## GaAlAs$_{2}$ (gallium aluminum arsenide) [No. 26]
HSE12s results
computed band gap: 1.80 eV

## intermetallic CaAuLi [No. 44], 1.5 GPa
r²SCAN+SOC results
computed band gap: 0.00 eV
observed: CaAuLi (Pnma) at ambient pressure: band gap 0 eV (metallic, no gap)

## HfPd6Sn [P4/mmm], on the lattice of HfRh6Sn
PBEsol results
computed band gap: 0.00 eV

## IrCoGeSi [No. 31], using the IrPdGeSi cell parameters
HISS+SOC results
computed band gap: 0.00 eV